Calculations on PdRh2Ti (P4/mmm) with r2SCAN meta-GGA yield a colour parameter L* of 85, a CIELAB a* of 0.00, a colour coordinate b* of -3 and a CIELAB chroma C* of 3.
With r2SCAN+rVV10, we obtain for In2B2N3As (P3m1) a mass density of 5.754 g cm⁻³, a mean nearest-neighbor separation of 1.877 angstrom, an a-axis length of 2.722 angstrom, a cell length c of 16.56 angstrom and an average distance from the N site to its first coordination shell of 1.594 angstrom.
Calculations on FeTaAs2 (Pnma) with r2SCAN+rVV10 yield a total magnetic moment per atom of 0.68 Bohr magnetons per atom.
Calculations on C9H14ClNO6 (C2/c) with HSE06 hybrid DFT yield a theoretical bandgap of 4.40 eV.
Calculations on In2O3(110) (Ia-3) with an Al(110) (Fm-3m) overlayer, lattice match 2 with r2SCAN+rVV10 yield a d_min (film–substrate) of 1.75 angstrom and an interface dipole potential step ΔV of 0.211 eV.
With r2SCAN meta-GGA, we obtain for SnAl3Pt4Ca2 (P-4m2) a reflectivity for light of wavelength 450 nm of 60 %, a reflectivity for light of wavelength 550 nm of 58 %, a reflectivity for light of wavelength 633 nm of 65 % and a reflectivity for light of wavelength 650 nm of 65 %.
Calculations on conduction electrons in CdAsP (I212121) with HSE06 with spin–orbit coupling yield a S (300 K, doping 1e+18 cm⁻³) of -374 uV/K, a S (300 K, doping 1e+19 cm⁻³) of -188 uV/K and a S (300 K, doping 1e+20 cm⁻³) of -70 uV/K.
Calculations on a slab model of the (110) surface of Zn2Ag6Au (ca. 11 Å thick, in the ordered crystal's own setting) with DFT (PBEsol) yield a work function of 4.27 eV.
With r2SCAN+U, we obtain for Co4Ag3YO12 (Im-3) an E_hull of 35 meV atom⁻¹ and a mass density of 7.24 g cm⁻³.
Calculations on Ca3Au4Ge2 (C2/m) with r2SCAN meta-GGA yield a N(EF) of 0.44 per eV per atom.
Calculations on Sc2SnTe5 (C2/m) with r2SCAN+rVV10 yield a mass density of 5.62 g cm⁻³, an energy above the lowest-energy combination of other phases of 79 meV atom⁻¹, a cohesive energy (E_coh) of 3.95 eV per atom and a total density of states (TDOS) at EF of 0.20 per eV per atom.
With r2SCAN+rVV10, we obtain for Na5AtBr4 (C2/m) a theoretical lowest direct bandgap of 3.51 eV, a theoretical band gap in the presence of spin-orbit coupling of 3.00 eV and a theoretical smallest direct gap including spin–orbit coupling (SOC) of 3.00 eV.
Calculations on Sn2TeSe3 (Pm) with r2SCAN+rVV10 shifted to the HSE06 gap yield a theoretical onset–gap separation (E_onset − E_gap) of 0.36 eV, an optical absorption edge at 10 μm⁻¹ (direct transitions only) of 1.69 eV, an α at 589 nm (direct transitions only) of 22 per μm and a theoretical maximum power conversion efficiency of a 0.5 μm thick solar cell from direct absorption of 7.4 %.
With r2SCAN meta-GGA, we obtain for Sc3GaO4 (P-3) a mass density of 4.35 g cm⁻³, an energy above the lowest-energy combination of other phases of 82 meV atom⁻¹, a cohesive energy (E_coh) of 6.50 eV per atom and a total density of states (TDOS) at EF of 0.07 per eV per atom.
With DFT-LDA, we obtain for rhombohedral graphite (carbon) (+2% strain along [11-20], no Poisson relaxation) (remark: without LO-TO splitting) a highest-frequency Γ mode without LO–TO splitting of 1547 cm-1. In the lab, unstrained C (diamond, Fd-3m) shows a highest zone-centre phonon of 1332 cm⁻¹ (single crystal, T2g, Raman).
With HSE06 with spin–orbit coupling, we obtain for conduction electrons in GaAl2P3O12 (C2) a largest ratio of power factor to scattering time at 300 K of 3.1 ×10¹⁰ W/(m K² s), a largest ratio of power factor to scattering time at 600 K of 8.1 ×10¹⁰ W/(m K² s) and a largest ratio of power factor to scattering time at 900 K of 13 ×10¹⁰ W/(m K² s).
Calculations on Li2Fe3(P2O7)2 (P21/c) with r2SCAN+U yield a bulk elastic modulus of 81 GPa.
Calculations on Tb2O2Te(102) (I4/mmm) with a TiIr3(100) (Pm-3m) overlayer with r2SCAN+rVV10 (remark: this method failed a lab check: work of separation) yield a work of separation of 1.93 J/m2.
With r2SCAN meta-GGA, we obtain for Pd4MgSr2Si3 (P-4m2) an imaginary dielectric function ε2 (interband only) at 0.5 eV of 80, an imaginary dielectric function ε2 (interband only) at 0.75 eV of 45, an imaginary dielectric function ε2 (interband only) at 1 eV of 29, an imaginary dielectric function ε2 (interband only) at 1.25 eV of 20, an imaginary dielectric function ε2 (interband only) at 1.5 eV of 17 and an imaginary dielectric function ε2 (interband only) at 2 eV of 10.
With HSE06 hybrid DFT, we obtain for Vac(O) in wolframite-type scandium niobate (P2/c) (at (x, y, z) = (0.28, 0.39, 0.06), Wyckoff 4g) (remark: further charges may be stable) a zero-phonon transition energy for hole capture by the q = +1 defect of 3.70 eV, a relaxation energy E_rel (hole capture, initial charge +1) of 1.13 eV, a mean phonon energy Eph for capture of a hole by the +1 charge state of 64 meV, a S (Huang–Rhys, lower bound) for h⁺ capture at q = +1 of 17.7, a classical activation energy for non-radiative capture of a hole by the defect with charge +1 of 1.46 eV and a luminescence band maximum for radiative capture of a hole by the defect with charge +1 of 2.57 eV.
Calculations on CaLaAuCu (P3m1) (on the lattice of CaLaIrCu) with HSE03+SOC yield a mean density of states in a window of roughly ±0.2 eV centred on EF of 0.735 states/eV per atom and a mean Fermi velocity ⟨vF⟩ of 3.144 10⁵ m/s.
With r2SCAN meta-GGA, we obtain for the (20-23) surface of CoIr (P63/mmc) a surface formation energy of 2.52 J/m2.
With r2SCAN meta-GGA, we obtain for MgBa3 (P4/mmm) a formation energy from the elements of -0.03 eV per atom.
Calculations on GaRhV (P-62m) with r2SCAN meta-GGA yield a nearest-neighbour bond length d(Rh–Ga) of 2.53 angstrom and a nearest-neighbour bond length d(V–Rh) of 2.61 angstrom.
Calculations on cubic perovskite NbBaO3 (under an applied pressure of 3 GPa) with PET-MAD-S 1.6 (machine-learned potential) yield a cell volume per atom of 13.6 A^3/atom. As measured, NbBaO3 (Pm-3m) at ambient pressure has a volume of 13.18 Å³/atom (diffraction).
With r2SCAN meta-GGA, we obtain for Y3MgRh3Zn2 (Amm2) an elastic constant C44 of 32.7 GPa, an elastic constant C55 of 45.7 GPa and an elastic constant C66 of 48.9 GPa.
Calculations on Hg5Se4Te (R3m) (ε_[0001] = -1.2%, uniaxial) with Stillinger-Weber (force field) (remark: without LO-TO splitting) yield a highest-frequency Γ mode without LO–TO splitting of 214 cm-1.
With r2SCAN meta-GGA, we obtain for In2Cu2MgS5 (P1) (P1-ordered) a mass density of 4.171 g cm⁻³, a mean nearest-neighbor separation of 2.351 angstrom, an a-axis length of 6.782 angstrom, a lattice constant b of 6.783 angstrom and a cell length c of 10.45 angstrom.
Calculations on HfAu2Cs2Se3S (P1) with OFR2 yield an electron effective mass of 0.27 m0.
Calculations on InNi9Sc2 (R-3m) with r2SCAN meta-GGA yield a total magnetic moment per atom of 0.17 Bohr magnetons per atom.
With r2SCAN meta-GGA, we obtain for Cl on O's site in amorphous Al2SiO5 (mean over sites) (remark: the same calculation in HSE06 failed its lab check; a learned potential made the glass) a trap level Et − Ev (+1/0) of 3.83 eV, an acceptor ionization energy (0/-1) of 3.26 eV and a trap level Et − Ev (+1/-1) of 3.54 eV.
With r2SCAN+U, we obtain for VIn2F4 (I4/mmm) an E_hull of 121 meV atom⁻¹ and a mass density of 5.01 g cm⁻³.